hexagonal WSi2 [P6222], interstitial H, in the growth that favours it most by r²SCAN with HSE06 band edges → formation energy with Fermi level at valence band top (charge +1) 2.61 eV, formation energy with Fermi level at valence band top (charge 0) 3.05 eV
tetragonal CdBeSi$_2$P$_4$ [No. 82], C$_{\mathrm{P}}$ by r²SCAN with HSE06 band edges → transition level above valence band (+1/0) 0.02 eV, transition level below conduction band (+1/0) 2.04 eV, transition level above valence band (0/-1) 0.05 eV, transition level below conduction band (0/-1) 2.01 eV
orthorhombic AlLiC [No. 62] by r2SCAN → magnetic moment 0.00 μB/atom
Ruddlesden-Popper FeSr$_2$O$_4$ by r²SCAN+U → width of hyperbolic range 0.95 eV, mean interband ε2 from 800 to 2500 nm 1.6
tetragonal IrRuCaGe$_2$ [No. 119] by r2SCAN → bulk modulus 123 GPa
BiOF(001)/Li$_2$CN$_2$(101) interface by r²SCAN+rVV10 with HSE06 band edges → valence offset (film less substrate) -2.15 eV, conduction offset (film less substrate) -2.87 eV
orthorhombic MoGaYO$_6$ [No. 19] by r2SCAN → formation energy -2.61 eV/atom
cubic RuMn$_2$Ge [No. 216] by r2SCAN → formation energy -0.22 eV/atom
orthorhombic K$_3$B$_5$O$_{10}$H$_2$ [No. 43] by r²SCAN with spin–orbit coupling → r2SCAN gap with the coupling 5.54 eV
Nb2O5 [I-4m2] by r2SCAN → density 4.53 g/cm³, energy above competing phases 53 meV/atom, cohesive energy 6.70 eV/atom [measured: Nb2O5 (phase not stated): density 4.55 g/cm³, cohesive energy 6.85 eV per atom (atomization enthalpy at 298 K, from measured heats, thermochemical cycle)]
tetragonal InHg$_2$AgTe$_4$ [No. 121], n-type conduction by HSE06 with spin–orbit coupling → Seebeck coefficient at 600 K (doping 1e+18 per cm³) -172 μV/K, Seebeck coefficient at 600 K (doping 1e+19 per cm³) -77 μV/K
orthorhombic PtCaGe$_2$ (001) surface [No. 71] by r2SCAN → work function 3.48 eV
monoclinic La$_4$Se$_3$OAt$_4$ [No. 8] by rVV10 → volume 37.4 Å³/atom
trigonal PdCo$_2$La$_6$ [No. 162], P-31m configuration, 33% heteroatomic pairs by AM05 → density of states within about 0.4 eV of the Fermi level 1.096 states/eV per atom
monoclinic Nb$_2$TaTe$_6$H$_3$ [No. 8] by rVV10 (remark: doubtful) → hole mass (harmonic mean over directions) 0.444 m_e
trigonal Y$_3$P$_2$Te [No. 164] by r2SCAN → bulk modulus 81 GPa
MgGaAl [F-43m] by r2SCAN → interband ε2 (0.5 eV) 20, interband ε2 (0.75 eV) 7.4, interband ε2 (1 eV) 1.3, interband ε2 (1.25 eV) 0.38, interband ε2 (1.5 eV) 1.9, interband ε2 (2 eV) 27
rhombohedral barium metatitanate, +1.5% uniaxial strain parallel to [11-20] by vdW-DF3-opt2 → volume 13.1 Å³/atom [measured: unstrained BaTiO3 (R3m): volume 12.83 Å³/atom (diffraction)]
double perovskite neodymium magnesium titanate, at T = 600 K by r2SCAN → frequency below which heat is carried in 100 nm grains (50%) 66 cm-1, frequency below which heat is carried in 100 nm grains (90%) 304 cm-1
orthorhombic Pt$_2$Mo [No. 71], at 8 gigapascals by PBEsol → theoretical band gap 0.00 eV
Pm-3m TmTl(111) on P-3m1 SrMg2Sb2(0001) by r²SCAN+rVV10 → shortest distance across 2.94 Å, interface dipole -0.25 eV
trigonal dilithium hexafluorozirconate by BLYP → highest phonon at Γ with LO-TO splitting 591 cm⁻¹
monoclinic CdCu$_2$SiSe$_2$S$_2$ [No. 5], holes by HSE06 with spin–orbit coupling → highest power factor over relaxation time (with a coefficient of at least 100 microvolt per K, 300 K) 13 ×10¹⁰ W/(m K² s)
monoclinic La$_4$N$_2$Te$_3$ [No. 12] by r²SCAN+rVV10 → electrons per atom (filled shells, La 5d) 1.8, band centre from the valence band top (filled shells, La 5d) -2.25 eV, electrons per atom (filled shells, La 4f) 0.2, band centre from the valence band top (filled shells, La 4f) -1.02 eV, electrons per atom (filled shells, N 2p) 3.8, band centre from the valence band top (filled shells, N 2p) -1.25 eV